Computed values

| Compound | Space group | Case | lab value | Functional | Remark | Result |
|---|---|---|---|---|---|---|
| rock-salt PbSe | Fm-3m | - | linear thermal expansion coefficient = 19.4 10⁻⁶/K (cubic, 300 K), Grüneisen parameter = 1.65 (NaCl type), heat capacity = 50 J/(mol K) (cubic, single crystal), standard entropy = 102.5 J/(mol K) (298.15 K, evaluated compilation) | PBEsol | - | direction-averaged CLTE at 300 K 18.26 ppm/°C; Grüneisen parameter at 300 K 2.056; Cp at 300 K 50.78 J/(mol K); third-law entropy at 298.15 K 100.50 J/(mol K) |
| LaPb3 | Pm-3m, No. 221 | - | linear thermal expansion coefficient = 17.7 10⁻⁶/K (298 K, thermal expansion measured between 77 and 900 K) | PBEsol | - | direction-averaged CLTE at 300 K 17.42 ppm/°C; Grüneisen parameter at 300 K 2.012; Cp at 300 K 103.64 J/(mol K); third-law entropy at 298.15 K 216.20 J/(mol K) |
| epsilon-HfH2 | I4/mmm | - | - | PBEsol | - | direction-averaged CLTE at 300 K 5.589 ppm/°C; Grüneisen parameter at 300 K 1.357; Cp at 300 K 29.511 J/(mol K); third-law entropy at 298.15 K 40.53 J/(mol K) |
| cubic InN | - | - | InN (P63mc): standard entropy = 10.4 cal/(mol K) (298.15 K); InN (wurtzite, P63mc): linear thermal expansion coefficient = 3.8 10⁻⁶/K (298 K), heat capacity = 41.8 J/(mol K) (300 K) | PBEsol | - | direction-averaged CLTE at 300 K 3.872 ppm/°C; Grüneisen parameter at 300 K 0.748; Cp at 300 K 39.32 J/(mol K); third-law entropy at 298.15 K 45.84 J/(mol K) |
| carobbiite (KF) | - | - | linear thermal expansion coefficient = 31.7 10⁻⁶/K (NaCl structure, 300 K, dilatometer), Grüneisen parameter = 1.5, heat capacity = 50 J/(mol K) (298 K), standard entropy = 66.6 J/(mol K) (298.15 K, evaluated compilation) | PBEsol | - | direction-averaged CLTE at 300 K 33.41 ppm/°C; Grüneisen parameter at 300 K 1.617; Cp at 300 K 49.52 J/(mol K); third-law entropy at 298.15 K 66.66 J/(mol K) |
| rock salt NaBr | Fm-3m, No. 225 | - | linear thermal expansion coefficient = 43 10⁻⁶/K (NaCl type), Grüneisen parameter = 1.72, heat capacity = 51.38 J/(mol K) (298 K), standard entropy = 86.82 J/(mol K) (B1, 298 K) | PBEsol | - | direction-averaged CLTE at 300 K 38.70 ppm/°C; Grüneisen parameter at 300 K 1.641; Cp at 300 K 51.34 J/(mol K); third-law entropy at 298.15 K 85.88 J/(mol K) |
| Pd | Fm-3m, No. 225 | - | linear thermal expansion coefficient = 12 10⁻⁶/K (273 to 573 K), Grüneisen parameter = 2.2 (fcc, low-temperature limit, electronic), heat capacity = 26 J/(mol K) (fcc, 298 K), standard entropy = 37.6 J/(mol K) (298.15 K, evaluated compilation) | PET-OMAD-S (machine-learned potential) | - | direction-averaged CLTE at 300 K 13.08 ppm/°C; Grüneisen parameter at 300 K 2.968; Cp at 300 K 24.66 J/(mol K); third-law entropy at 298.15 K 35.53 J/(mol K) |
| rock-salt ZrN | Fm-3m | - | linear thermal expansion coefficient = 7.2 10⁻⁶/K (mean), heat capacity = 9.65 cal/(mol K) (298.15 K, low-temperature calorimetry), standard entropy = 9.29 cal/(mol K) (298 K, S298 - S0, without zero-point entropy) | PBEsol | - | direction-averaged CLTE at 300 K 6.094 ppm/°C; Grüneisen parameter at 300 K 1.771; Cp at 300 K 39.96 J/(mol K); third-law entropy at 298.15 K 37.36 J/(mol K) |
| Ba3SrN2Br2 | Pm, No. 6 | - | - | PBEsol | - | direction-averaged CLTE at 300 K 16.45 ppm/°C; Grüneisen parameter at 300 K 1.501; Cp at 300 K 195.44 J/(mol K); third-law entropy at 298.15 K 333.92 J/(mol K) |
| B1 NaF | - | - | linear thermal expansion coefficient = 31.7 10⁻⁶/K (300 K), Grüneisen parameter = 1.505 (rock salt, 298 K, from expansion, bulk modulus, heat capacity), heat capacity = 46.8 J/(mol K) (298 K), standard entropy = 51 J/(mol K) (cubic, 298 K) | PBE | - | direction-averaged CLTE at 300 K 33.63 ppm/°C; Grüneisen parameter at 300 K 1.585; Cp at 300 K 47.68 J/(mol K); third-law entropy at 298.15 K 53.00 J/(mol K) |
| RbKF2 | P4/mmm, No. 123 | - | - | PBEsol | - | direction-averaged CLTE at 300 K 35.47 ppm/°C; Grüneisen parameter at 300 K 1.716; Cp at 300 K 100.80 J/(mol K); third-law entropy at 298.15 K 150.16 J/(mol K) |
| B2 CaHg | - | - | - | PBEsol | - | direction-averaged CLTE at 300 K 21.19 ppm/°C; Grüneisen parameter at 300 K 1.699; Cp at 300 K 51.04 J/(mol K); third-law entropy at 298.15 K 95.84 J/(mol K) |
| fcc La | Fm-3m, No. 225 | - | La (P63/mmc): Grüneisen parameter = 0.7, standard entropy = 56.9 J/(mol K) (298.15 K, evaluated compilation); La (double hcp, P63/mmc): linear thermal expansion coefficient = 5.2 10⁻⁶/K (polycrystal, 293 K) | PBEsol | doubtful | direction-averaged CLTE at 300 K 3.356 ppm/°C; Grüneisen parameter at 300 K 0.204; third-law entropy at 298.15 K 59.06 J/(mol K) |
| AgRh3 | Pm-3m, No. 221 | - | - | PET-OMAD-S (machine-learned potential) | - | direction-averaged CLTE at 300 K 11.34 ppm/°C; Grüneisen parameter at 300 K 2.824; Cp at 300 K 97.72 J/(mol K); third-law entropy at 298.15 K 137.48 J/(mol K) |
| In4Sb3P | P-43m, No. 215 | - | - | PET-OMAD-S (machine-learned potential) | - | direction-averaged CLTE at 300 K 5.853 ppm/°C; Grüneisen parameter at 300 K 0.667; Cp at 300 K 191.60 J/(mol K); third-law entropy at 298.15 K 334.64 J/(mol K) |
| B1 RbF | - | - | linear thermal expansion coefficient = 27 10⁻⁶/K (rock-salt), Grüneisen parameter = 1.4 (NaCl structure, from thermal data), heat capacity = 50.5 J/(mol K) (B1, 298.15 K), standard entropy = 18 cal/(mol K) (298 K) | PET-OMAD-S (machine-learned potential) | - | direction-averaged CLTE at 300 K 37.21 ppm/°C; Grüneisen parameter at 300 K 1.770; Cp at 300 K 50.92 J/(mol K); third-law entropy at 298.15 K 81.04 J/(mol K) |
| NaLi3S2 | Pn-3m | - | - | PBEsol | - | direction-averaged CLTE at 300 K 25.35 ppm/°C; Cp at 300 K 136.38 J/(mol K); third-law entropy at 298.15 K 146.34 J/(mol K) |
| LaScP2 | P4/mmm, No. 123 | - | - | PBEsol | - | direction-averaged CLTE at 300 K 13.09 ppm/°C; Grüneisen parameter at 300 K 1.907; Cp at 300 K 95.24 J/(mol K); third-law entropy at 298.15 K 123.84 J/(mol K) |
| Ba | Im-3m, No. 229 | - | linear thermal expansion coefficient = 20.6 10⁻⁶/K (298 K, CRC Handbook value), Grüneisen parameter = 0.9 (298 K, approximate), heat capacity = 28.07 J/(mol K) (bcc, 298 K), standard entropy = 62.8 J/(mol K) (bcc, 298 K) | PBEsol | - | direction-averaged CLTE at 300 K 18.65 ppm/°C; Grüneisen parameter at 300 K 0.707; Cp at 300 K 26.02 J/(mol K); third-law entropy at 298.15 K 62.49 J/(mol K) |
| diamond-cubic Ge | - | under 1.5 GPa pressure | Ge (Fd-3m) at ambient pressure: linear thermal expansion coefficient = 5.8 10⁻⁶/K (300 K), Grüneisen parameter = 0.8 (thermal Grüneisen parameter), heat capacity = 22.5 J/(mol K) (historical 1886 measurement); Ge (diamond cubic, Fd-3m) at ambient pressure: standard entropy = 7.432 cal/(mol K) (298.15 K) | PBEsol | - | direction-averaged CLTE at 300 K 5.347 ppm/°C; Grüneisen parameter at 300 K 0.698; Cp at 300 K 23.13 J/(mol K); third-law entropy at 298.15 K 32.03 J/(mol K) |
| Rh | Fm-3m | - | linear thermal expansion coefficient = 8.28 10⁻⁶/K (273 to 373 K), Grüneisen parameter = 2.26 (at normal volume (V/V0 = 1)), heat capacity = 24.98 J/(mol K) (fcc, 298.15 K), standard entropy = 31.51 J/(mol K) (298 K) | PET-OMAD-S (machine-learned potential) | - | direction-averaged CLTE at 300 K 8.358 ppm/°C; Grüneisen parameter at 300 K 2.391; Cp at 300 K 23.82 J/(mol K); third-law entropy at 298.15 K 29.75 J/(mol K) |
| YPb3S4 | Pm-3m, No. 221 | - | - | PET-OMAD-S (machine-learned potential) | - | direction-averaged CLTE at 300 K 20.68 ppm/°C; Grüneisen parameter at 300 K 2.362; Cp at 300 K 200.72 J/(mol K); third-law entropy at 298.15 K 335.60 J/(mol K) |
| ZnCdS2 | P-4m2, No. 115 | - | - | PBEsol | - | direction-averaged CLTE at 300 K 5.401 ppm/°C; Grüneisen parameter at 300 K 0.653; Cp at 300 K 91.64 J/(mol K); third-law entropy at 298.15 K 131.36 J/(mol K) |
| hcp Ru | - | - | linear thermal expansion coefficient = 6.4 10⁻⁶/K (polycrystal, 298 K, CRC Handbook value), linear thermal expansion coefficient = 6.7 10⁻⁶/K (hcp, in the basal plane, 300 K), linear thermal expansion coefficient = 8.8 10⁻⁶/K (hexagonal, along c, 323 K), heat capacity = 24.1 J/(mol K) (298.15 K, evaluated compilation), standard entropy = 28.614 J/(mol K) (hcp, 298.15 K) | PBEsol | - | direction-averaged CLTE at 300 K 5.835 ppm/°C; linear thermal expansion coefficient perpendicular to the c axis at 300 K 5.433 ppm/°C; CTE ∥ c at 300 K 6.638 ppm/°C; Grüneisen parameter at 300 K 2.089; Cp at 300 K 23.77 J/(mol K); third-law entropy at 298.15 K 27.44 J/(mol K) |